Crystal	Symmetry	Case	Method	Remark	Result	measured
cubic zirconium trialuminide	-	-	PET-OMAD-S (machine-learned potential)	-	volume per atom 16.9 Å³ per atom	ZrAl3 (I4/mmm): volume 17.26 Å³/atom (diffraction)
trigonal palladium ditelluride (PdTe₂)	P3̄m1	+1.6% biaxial strain in the (0001) plane	DFT-PBEsol	-	lowest zone-center optical phonon frequency (negative if imaginary) 69.07 cm⁻¹; phonon-induced electrical resistivity parallel to the basal plane at room temperature 17.66 μΩ-cm; c-axis resistivity due to electron-phonon scattering at room temperature 22.21 μΩ-cm; electron-phonon coupling constant λ 0.517; electronic mean free path ℓ at room temperature 7.740 nm	unstrained PdTe2 (CdI2 type, P-3m1): resistivity 60 μΩ cm (ceramic, 300 K, electrical resistivity); unstrained PdTe2 (P-3m1): electron–phonon coupling constant 0.59 (polycrystal, by McMillan's formula, McMillan formula with mu* = 0.13); unstrained PdTe2 (layered transition metal dichalcogenide, P-3m1): resistivity 44 μΩ cm (single crystal, in the basal plane, 295 K, four-point resistivity)
LaI2	P21/m	-	r²SCAN+rVV10	-	maximum local moment m_max 0.40 Bohr magnetons; magnetization 0.00 T; energy by which FM order is favored over the best competing order -3.6 meV per magnetic atom	-
Cs9Ni8O17	C2/m	-	hybrid DFT (HSE06)	-	bandgap calculated with the HSE06 hybrid functional 2.26 eV	-
Lu3YSn2C2	P3m1	-	DFT (r2SCAN)	-	density 8.65 g/cm³; E_hull (compound itself excluded from the hull) 22 meV atom⁻¹; cohesive energy E_c 5.56 eV atom⁻¹; DOS(E_F) 0.27 per eV per atom	-
WCrSr₂O₆ double perovskite	I4/m	-	r²SCAN+U	-	ΔE_f -2.72 eV atom⁻¹	-
B2 AlIr	-	-1% biaxial strain in the (001) plane	optB86b-vdW	-	volume per atom 13.5 Å³ per atom	-
orthorhombic CoNaSi₂O₆	Pbca	-	DFT (r2SCAN)	-	total magnetic moment per atom 0.00 μB per atom	-
trigonal Zn₂CaSb₂	P3̄m1	-1.5% biaxial strain in the (0001) plane	DFT (LDA)	-	volume per atom 23.6 Å³ per atom	unstrained Zn2CaSb2 (P-3m1): volume 25.50 Å³/atom (diffraction)
cubic NiCsI₃	Pm3̄m	-	r²SCAN+rVV10	-	energy by which FM order is favored over the best competing order -260 meV per magnetic atom	-
ZnTeO4	P2/c	-	hybrid DFT (HSE06)	-	calculated smallest valence-to-conduction band separation at the same k-point 3.22 eV; density 6.35 g/cm³; E_hull (compound itself excluded from the hull) -14 meV atom⁻¹	-
wurtzite zinc monosulfide	-	-	DFT-PBE	-	calculated direct band gap 2.083 eV	band gap 3.91 eV (2H, 2 K, gap at Gamma)
rhombohedral FeBiSr₂O₆	R3	-	r²SCAN+U	the magnetic order is undecided	maximum local moment m_max 3.86 Bohr magnetons; magnetization 0.34 T; energy by which FM order is favored over the best competing order 0.0 meV per magnetic atom	-
LiCoAs	P4/nmm	-	DFT-PBE	-	ΔE_f -0.50 eV atom⁻¹	-
rhombohedral Ti₂CuN₃	R3̄m	-	DFT (r2SCAN)	-	density 5.16 g/cm³; cohesive energy E_c 5.86 eV atom⁻¹	-
tetragonal CoRbO₂	I4̄2d	-	hybrid DFT (HSE06)	-	calculated smallest valence-to-conduction band separation at the same k-point 2.78 eV	-